Simulation summary

With r²SCAN + spin-orbit coupling, we obtain for Tl5BiF8 (space group R-3m) a hole-band spin splitting of 0.00 meV, a k-linear spin-splitting coefficient of the valence band of 0.00 eV Å, a conduction band spin-splitting energy of 0.00 meV and a CB spin-splitting coefficient α of 0.00 eV Å.
Calculations on Y2ScAlN (space group P4/mmm) with r2SCAN meta-GGA yield a real relative permittivity (n² − k²) at 633 nm of 11 and an absorptive part ε2 of the complex permittivity for 633 nm light of 25.
With r²SCAN shifted to the HSE06 gap, we obtain for IrPSe (space group P2_1/c) a calculated onset energy in excess of the band gap Eg of 0.43 eV, a threshold energy for direct absorption of 10 per micrometer of 2.46 eV, a 589 nm absorption coefficient due to k-conserving transitions of 0.00 per μm and an ideal PCE at 0.5 μm absorber thickness (direct transitions only) of 13.5 %.
Calculations on SrTiPt2Zn (space group I-4m2) with r2SCAN meta-GGA yield a heat of formation of -0.80 eV atom⁻¹.
Calculations on In(SeO3)(OH) (space group P-1) with r2SCAN meta-GGA yield a vibrational Helmholtz free energy at 50 K of 100 meV/atom, a vibrational Helmholtz free energy at 100 K of 98 meV/atom, a vibrational Helmholtz free energy at 200 K of 87 meV/atom, a vibrational Helmholtz free energy at 298 K of 70 meV/atom, a vibrational Helmholtz free energy at 600 K of -17 meV/atom and a vibrational Helmholtz free energy at 1000 K of -184 meV/atom.
Calculations on BaHfN2(001) (P4/nmm) with a Ti(10-10) (P6_3/mmc) overlayer with r²SCAN+rVV10 yield a shortest interfacial contact distance of 1.97 Å and an interface dipole (ID) of 3.60 eV.
With an NMR calculation (GIPAW in r²SCAN-L, calibrated on measured shifts), we obtain for Sr3Ga2O6 (space group I4/mmm) (element: Ga) an average ⁷¹Ga chemical shift of 117 ppm.
With r2SCAN meta-GGA, we obtain for MgPt5Bi (space group P4/mmm) an optical reflectivity R at 450 nm of 66 %, an optical reflectivity R at 550 nm of 67 %, an optical reflectivity R at 633 nm of 66 % and an optical reflectivity R at 650 nm of 66 %.
With r2SCAN meta-GGA, we obtain for Fe2MnSb (space group Fm-3m) a density of states at the Fermi level with spin-orbit coupling of 0.67 per eV per atom.
Calculations on CoIn2Cu (space group P4/mmm) with r2SCAN meta-GGA (remark: not the ground state) yield a heat of formation of 0.13 eV atom⁻¹.
Calculations on Mg2PtPd3 (space group Cmmm) with PET-OMat-S (machine-learned potential) yield a VRH shear modulus G of 44.04 GPa, a Hill-averaged Young's modulus of 117.8 GPa, a VRH Poisson's ratio of 0.338, a longitudinal sound speed in the polycrystalline material of 4.280 km/s, an aggregate shear-wave velocity VS of 2.118 km/s and a Debye temperature from elastic constants of 281.6 K.
Calculations on CoNi2B (space group Cmcm) with r2SCAN meta-GGA yield a net magnetic moment μ of 0.51 μB per atom.
With r2SCAN meta-GGA, we obtain for LiCuPa2S5 (space group Cmc21) a band center ε_3p − E_VBM of occupied S states of -3.70 eV.
Calculations on Li4MnFeO6 (space group C2) with r2SCAN meta-GGA yield a min. magnon speed of 3.7 km/s.
With PET-OMAD-S (machine-learned potential), we obtain for the (10-10) surface of Sc4RhPd2Au (space group R-3m) (6.7 Å film) a surface energy of 1.44 J/m2.
Calculations on LaPdAg2 (space group Cmcm) with r2SCAN meta-GGA yield a C44 of 26.5 GPa, a C55 of 35.1 GPa and a C66 of 17.0 GPa.
With r2SCAN meta-GGA, we obtain for InAl2P3 (space group Cc) (at 600 kelvin) a cubic force at classical thermal amplitudes (% of harmonic) of 22, a percentage contribution of four-phonon processes to the scattering of heat-carrying phonons of 11 and an off-diagonal contribution to lattice thermal conductivity in percent of 2.
With r2SCAN meta-GGA, we obtain for Al5P3Se3 (space group Pmm2) a bulk modulus K of 61 GPa.
With r²SCAN with HSE06 band edges, we obtain for O substituting for As in Be2GeSiAs4 (space group I-4) (optimal growth conditions for forming the defect) a defect formation energy E^f for a mid-gap Fermi level of 3.65 eV.
With a Pourbaix diagram (r²SCAN, with tabulated energies of ions and oxides), we obtain for yttrium scandate (space group Ibca) (pH: 7) a ΔG_pbx (pH 7, 1.23 V) of 0.13 eV atom⁻¹, a proportion of atoms other than O and H forming aqueous or gaseous species at 1.23 V and pH 7 of 50 % and a Pilling–Bedworth ratio for the O-containing solids formed at pH 7 and 1.23 V of 0.4.
Calculations on melt-quenched amorphous Ga3Fe with r2SCAN meta-GGA (remark: a learned potential made the glass) yield a harmonic specific heat at 500 K of 0.369 J/(g K) and a harmonic specific heat at 600 K of 0.372 J/(g K).
Calculations on AgCl2F2 (space group P4/mbm) with r²SCAN+rVV10 yield a me* (DOS) of 4.3 m_0, a conduction band effective density of states Nc at room temperature of 2.3e+20 per cm³, a separation between the lowest conduction band and the next one of the same spin of 1.61 eV, a hole effective mass of 1.1 m_0, a density of states effective mass of holes of 7.1 m_0 and a VB effective density of states at room temperature of 4.8e+20 per cm³.
Calculations on BaYIn (space group P4/nmm) with r2SCAN meta-GGA yield an average Bader volume of Ba of 35.8 Å³, an average Bader volume of Y of 21.6 Å³ and an average Bader volume of In of 59.1 Å³.
With r2SCAN meta-GGA, we obtain for KCo20As6 (space group P-3m1) an average volume per atom of 13.4 Å³/atom.